DFT results

With MS-PBEl, we obtain for Os replacing Ru (Os_Ru) in RuSn2 [I4/mcm] (12.5% Os) a density of states within about 0.4 eV of the Fermi energy of 0.652 states/eV per atom. Calculations on Sb replacing Bi (Sb_Bi) in Sr2Ti2Bi2OF2 [Fmmm] (1 in 8) with r2SCAN (remark: doubtful: the cell's symmetry or starting geometry may have kept it from a lower structure) yield a density of states within about 0.4 eV of the Fermi energy of 0.331 states/eV per atom. Calculations on Zr3O [P-31c] with MS-B86bl yield a density of states within about 0.4 eV of the Fermi energy of 0.527 states/eV per atom. Calculations on a neutral vacancy on the Sn sublattice (V_Sn) in BaNi2Sn2O7 [I4/mmm] (24-atom cell) with HSE06 (remark: not the ground state) yield a density of states within about 0.4 eV of the Fermi energy of 0.058 states/eV per atom, a degree of spin polarisation around E_F of 54.94 %, a net μ_spin per cell of 4 μB and a maximum atom-resolved spin moment of 1.052 μB. With PBEsol, we obtain for Ta2Ni3PdAu2 [C222] a density of states within about 0.4 eV of the Fermi energy of 0.721 states/eV per atom. Calculations on Ta2NbFe8Ga [P3m1] with SOGGA11 (remark: doubtful) yield a density of states within about 0.4 eV of the Fermi energy of 1.307 states/eV per atom, a degree of spin polarisation around E_F of -0.84 % and a maximum atom-resolved spin moment of 1.091 μB. Calculations on a neutral Ta antisite on the Pt site (Ta_Pt) in TaPt [P4/nmm] (32-atom cell) with PBEsol yield a density of states within about 0.4 eV of the Fermi energy of 0.617 states/eV per atom. With HLE17, we obtain for La2Ir4Sn3Ge [P-4m2] a density of states within about 0.4 eV of the Fermi energy of 0.929 states/eV per atom. With r2SCAN+SOC, we obtain for Sb replacing Cu (Sb_Cu) in Cu2SiTe4 [P-42m] (1 in 8) a density of states within about 0.4 eV of the Fermi energy of 0.508 states/eV per atom. Calculations on Br replacing Se (Br_Se) (site 2 of 4) in Ta7Se12 [C2/m] (1 in 24) with r2SCAN+SOC yield a density of states within about 0.4 eV of the Fermi energy of 0.427 states/eV per atom. With r2SCAN, we obtain for Ir4CuAlGa2 [Amm2] a density of states within about 0.4 eV of the Fermi energy of 0.347 states/eV per atom and an Ir4CuGa3–Ir4CuAl3 mixing energy (I4/mmm endmembers as reference) of 2.697 meV atom⁻¹. Calculations on Ni6ZnSn [P-6m2] with r2SCAN yield a density of states within about 0.4 eV of the Fermi energy of 0.830 states/eV per atom, a degree of spin polarisation around E_F of -42.81 % and a maximum atom-resolved spin moment of 0.314 μB. Calculations on TiNbRh2Cu [Ama2] (on the lattice of TiNbCo2Cu) with HISS yield a density of states within about 0.4 eV of the Fermi energy of 0.476 states/eV per atom. With HSE06, we obtain for Pd3Cd7 [Im-3m] (remark: doubtful) a density of states within about 0.4 eV of the Fermi energy of 0.313 states/eV per atom. Calculations on Hf5ZrAs8 [I-4] with r2SCAN yield a density of states within about 0.4 eV of the Fermi energy of 0.169 states/eV per atom, a highest Γ-point phonon frequency of the simulation cell of 214.5 cm^-1 and a Hf3As4–Zr3As4 mixing energy (I-43d endmembers as reference) of -0.124 meV atom⁻¹. Calculations on Cr4SbP7 [P1] with vdW-DF yield a density of states within about 0.4 eV of the Fermi energy of 0.473 states/eV per atom. Calculations on TaNbMo8 [Cmmm] with PBEsol (remark: doubtful: it relaxed to a cell whose proportions differ from the given one's by over 8%) yield a density of states within about 0.4 eV of the Fermi energy of 0.524 states/eV per atom, a highest Γ-point phonon frequency of the simulation cell of 268.1 cm^-1 and a TaMo4–NbMo4 mixing energy (I4/mmm endmembers as reference) of 0.474 meV atom⁻¹. With LDA, we obtain for a neutral vacancy on the Zr sublattice (V_Zr) (site 3 of 3) in Zr3MoSi2 [Pmc2_1] (24-atom cell) a density of states within about 0.4 eV of the Fermi energy of 0.825 states/eV per atom. Calculations on CaCdSi [Cmcm] with PBEsol yield a density of states within about 0.4 eV of the Fermi energy of 0.227 states/eV per atom and a highest Γ-point phonon frequency of the simulation cell of 304.3 cm^-1. With r2SCAN, we obtain for YNbSn [P4/nmm] a density of states within about 0.4 eV of the Fermi energy of 0.762 states/eV per atom. With SOGGA11, we obtain for ScFeGe [I4/mmm] (spins alternating (100) planes) a density of states within about 0.4 eV of the Fermi energy of 0.767 states/eV per atom, a maximum atom-resolved spin moment of 0.000 μB and an energy difference E − E(FM start) of 5.99 meV per Fe atom. Experiment gives ScFeGe (P-62m) an ordered moment of 0.53 μB (for Fe, at 4 K, by neutron diffraction, on a single crystal). With HSE06, we obtain for Ta replacing Sc (Ta_Sc) (4-fold site) in Sc5Co2Te [Fmmm] (1 in 20) a density of states within about 0.4 eV of the Fermi energy of 0.506 states/eV per atom. Calculations on CoPd3In2 [Cm] with PBEsol yield a density of states within about 0.4 eV of the Fermi energy of 0.754 states/eV per atom, a degree of spin polarisation around E_F of -46.70 % and a maximum atom-resolved spin moment of 1.515 μB. Calculations on Re substituting for In (site 2 of 2) in In3Te4 [R-3m] (1 in 12) with rev-vdW-DF2 yield a density of states within about 0.4 eV of the Fermi energy of 0.378 states/eV per atom.